Cr6NiIr5 (space group Immm, No. 71) / r²SCAN / bulk resistivity times mean free path along the axis where the product is largest: 13.3 ×10⁻¹⁶ Ω m²
TiAlGe (space group P4/nmm, No. 129) / r²SCAN / bulk resistivity times mean free path along the axis where the product is largest: 40.3 ×10⁻¹⁶ Ω m²
Sr2Mn4Si3Ge (space group Amm2) / PBEsol+DMFT / highest long-lived on-site d-electron moment in the paramagnetic (PM) phase: 2.085 μ_B / largest instantaneous d-shell moment m_inst: 2.701 μ_B
Pd12Au3Bi (space group P4/mmm) / r²SCAN / magnetization M: 0.1 μ_B/atom
Sc3GeS2 (space group P-3m1, No. 164) / r²SCAN / phonon contribution to the basal-plane electrical resistivity at room temperature: 34.57 μΩ·cm / phonon-induced electrical resistivity in the c direction at room temperature: 40.21 μΩ·cm / λ: 0.349 / electron MFP at room temperature: 5.736 nm
Cu7Ge (space group Fm-3m, No. 225) / PBEsol / lowest optical-branch frequency at the BZ center (negative for an imaginary mode): 100.2 cm⁻¹ / λ: 0.183 / electron MFP at room temperature: 20.69 nm
BaTa2V2O11 (space group R-3m, No. 166) / HSE06 / volume per atom: 16 Å³ per atom
Ti2Cd (space group I4/mmm) / HSE06 (remark: without LO-TO splitting) / highest optical phonon frequency at Γ: 301 cm⁻¹
PbC2O4·2H2O(100) surface (space group Pnma, No. 62), 2 O termination above 2 H, from the bulk band edges / r²SCAN+rVV10 / surface ionization energy: 6.0 eV
Mg2Hf4CN (space group P-3m1, No. 164) / r²SCAN / average partial charge on magnesium by Bader partitioning: 1.22 e / average partial charge on hafnium by Bader partitioning: 0.49 e / average partial charge on carbon by Bader partitioning: -2.32 e / average partial charge on nitrogen by Bader partitioning: -2.05 e
InP/In0.6875Al0.0625Ga0.25As heterostructure, coherently strained to (001)-oriented InP / HSE06 + spin-orbit coupling / band offset CBM(In0.6875Al0.0625Ga0.25As) − CBM(InP): -0.321 eV / band offset VBM(InP) − VBM(In0.6875Al0.0625Ga0.25As): -0.463 eV / calculated bandgap of InP: 1.384 eV / calculated bandgap of In0.6875Al0.0625Ga0.25As: 0.600 eV
Y2AgZn3Ga4 (space group P-4m2, No. 115) / r²SCAN / unscreened Drude ħω_p: 5.00 eV / lowest bare plasma energy over all polarisations: 4.76 eV / first (lowest) plasmon energy: 13.58 eV / negative of the ratio of the real to the imaginary part of the permittivity at 633 nm: 0.14 / solar energy absorption of an opaque layer: 38 % / daylight transmission at 10 nm thickness: 21 %
Sr2LaTaO6 (space group R-3, No. 148) / HSE06+BSE (remark: doubtful) / electron–hole binding energy of the lowest direct excitonic state: 0.778 eV / lowest bright exciton energy: 4.851 eV / 589 nm refractive index with excitonic contributions included: 2.135
K3Ba2US6 (space group C2/m, No. 12) / r²SCAN+rVV10 shifted to the HSE06 gap / direct absorption edge (α = 1 μm⁻¹): 3.31 eV / calculated excess of the optical onset over the energy gap: 0.51 eV / direct absorption edge (α = 10 μm⁻¹): 3.58 eV / linear absorption coefficient (direct transitions, 589 nm): 0.00 per μm / ideal solar cell efficiency η (thickness L = 0.5 μm, direct absorption): 2.4 %
Y4GeTe3 (space group I4/mmm, No. 139) / HSE06 / calculated band gap including spin-orbit coupling: 0.00 eV
hexagonal InN, -1.6% uniaxial strain along [11-20] / PBE0 / volume per atom: 15 Å³ per atom; vs experiment: unstrained InN (P63mc): volume 15.39 Å³/atom (diffraction)
Cs2PtTeO6 (space group P-3m1, No. 164) / r²SCAN / formation energy relative to the convex hull: 0.0 meV per atom / cohesive energy: 3.92 eV per atom / density ρ: 5.84 g/cm3 / ΔEf with SOC: -1.286 eV per atom
ordered Mg0.25Hg0.75Se (space group P-43m, No. 215), Li_{Hg} defect, in the growth that favours it most / r²SCAN+rVV10 with HSE06 band edges / formation energy in the +1 charge state with the Fermi level at the valence band maximum: 0.84 eV / formation energy in the 0 charge state with the Fermi level at the valence band maximum: 0.81 eV / formation energy in the -1 charge state with the Fermi level at the valence band maximum: 0.83 eV
SmTiGe (space group I4/mmm, No. 139) / r²SCAN / average partial charge on samarium by Bader partitioning: 1.30 e / average partial charge on titanium by Bader partitioning: 0.75 e / average partial charge on germanium by Bader partitioning: -2.05 e
Ca2GaF7 (space group Pnma, No. 62) / r²SCAN / formation energy per atom: -3.7 eV per atom
La2MgPtO6 (space group P21/c), interstitial H / r²SCAN with HSE06 band edges / ZPL energy for hole capture by the -1 charge state: 2.13 eV / Franck-Condon shift dFC for capture of a hole by a center of charge -1: 1.15 eV / photoluminescence peak energy for radiative recombination of a valence-band hole with the defect in charge state -1: 0.99 eV / emission FWHM at room temperature for hole capture in charge state -1: 0.69 eV
Y2Ti2O5Te2 (space group I4/mmm, No. 139) / r²SCAN+rVV10 / mean phonon frequency ⟨ω⟩ for Y atoms: 162 cm⁻¹ / mean phonon frequency ⟨ω⟩ for Ti atoms: 296 cm⁻¹ / mean phonon frequency ⟨ω⟩ for O atoms: 391 cm⁻¹ / mean phonon frequency ⟨ω⟩ for Te atoms: 106 cm⁻¹
Sc2TaRu3 (space group P4/mmm) / r²SCAN / ωp: 5.03 eV / square root of the mean-square Fermi velocity: 7.76 ×10⁵ m/s / figure of merit ρ0λ: 15.5 ×10⁻¹⁶ Ω m² / lowest free-carrier plasma energy: 4.38 eV / largest principal plasma frequency: 5.32 eV / resistivity × MFP along the best axis: 13.6 ×10⁻¹⁶ Ω m²
Ti3SiC2/GaP(110) metal-semiconductor junction / r²SCAN / specific interfacial energy: -0.765 J m-2
BaTiP2S8 (space group P-3, No. 147), +4.5% biaxial strain in the (0001) plane / HSE06 / calculated minimum direct band gap: 1.736 eV
Nb2Pt (space group I4/mcm, No. 140) / MACE-MPA-0 (machine-learned potential) / lowest optical-branch frequency at the BZ center (negative for an imaginary mode): 78.96 cm⁻¹
amorphous Si0.79Al0.15P0.06O1.96 / r²SCAN (remark: a learned potential made the glass) / total dielectric constant (electronic + ionic): 4.017
CsScMo2O8 (space group P-3m1, No. 164), hole self-trapping / r²SCAN / EST: 0.67 eV / Et − Ev: 1.71 eV / lattice distortion energy: 1.04 eV
Ag2BiO3 (space group Pnn2, No. 34), V_{O} defect, site 4c at 0.11 0.71 0.51 / r²SCAN with HSE06 band edges (remark: further charges may be stable) / (0/-2) defect level above the top of the valence band: 1.07 eV / (0/-2) defect level below the bottom of the conduction band: 0.51 eV
C6H8AgBrN2 (space group P21/c, No. 14) / r²SCAN+rVV10 / EFG Vzz (Ag): -12.2 ×10²¹ V/m² / silver electric field gradient (EFG) asymmetry parameter: 0.76 / EFG Vzz (Br): 13.9 ×10²¹ V/m² / bromine electric field gradient (EFG) asymmetry parameter: 0.30 / absolute value of the nuclear quadrupole coupling constant of bromine: 104 MHz / highest-frequency Br NQR line: 52.8 MHz
SrNb2O6 (space group Pbam, No. 55) / PBEsol / mean high-frequency relative permittivity: 5.213 / orientationally averaged refractive index in the long-wavelength limit: 2.283
LaNi2Si (space group Pmmn, No. 59) / PET-OMat-S (machine-learned potential) / volume per atom: 18 Å³ per atom; vs experiment: LaNi2Si (R-3m): volume 17.63 Å³/atom (293 K, diffraction)